First-principles data

Calculations on Cu2HgGeSe2S2 [Fmm2] with HSE06 yield a calculated least direct gap of 0.85 eV, a calculated band gap with spin-orbit coupling of 0.80 eV and a calculated least direct gap with spin-orbit coupling of 0.82 eV.
With HSE06, we obtain for C2 Ca1 Na2 O6 [R-3] a calculated least direct gap of 6.92 eV and a calculated band gap with spin-orbit coupling of 6.63 eV.
With HSE06, we obtain for silver titanium tin sulfide (AgTiSnS4) [Imma] a calculated least direct gap of 0.91 eV.
Calculations on RbCu2NbTe4 [Ama2] with r²SCAN+rVV10 yield a calculated least direct gap of 1.19 eV.
With HSE06, we obtain for Cu3 O4 P1 [P-3m1] a calculated least direct gap of 2.46 eV and a calculated band gap with spin-orbit coupling of 1.96 eV.
Calculations on sodium tin sulfide (Na4Sn3S8) [C2/c] with HSE06 yield a calculated least direct gap of 2.80 eV, a calculated band gap with spin-orbit coupling of 2.69 eV and a calculated least direct gap with spin-orbit coupling of 2.80 eV.
Calculations on Am2 Br1 O2 [C2/m] with HSE06 yield a calculated least direct gap of 0.48 eV.
With GW (G₀W₀@r²SCAN), we obtain for keatite (SiO2) a calculated least direct gap of 9.60 eV, a quasiparticle weight at valence top of 0.82 and a quasiparticle weight at conduction bottom of 0.88. Experimentally, SiO2 (P42/mnm) has an optical gap of 8.75 eV (single crystal, 290 K, optical absorption threshold).
With HSE06, we obtain for GdIrCl6 [C2] a calculated least direct gap of 3.66 eV and a calculated band gap with spin-orbit coupling of 3.44 eV.
Calculations on lanthanum bismuth ruthenium oxide (LaBiRuO5) [P-1] with r²SCAN+rVV10 yield a calculated least direct gap of 0.51 eV.
With HSE06, we obtain for Ge2 Te3 [C2] a calculated least direct gap of 1.49 eV.
With HSE06, we obtain for Ca1 O10 Si4 V1 [P4/ncc] a calculated least direct gap of 3.28 eV.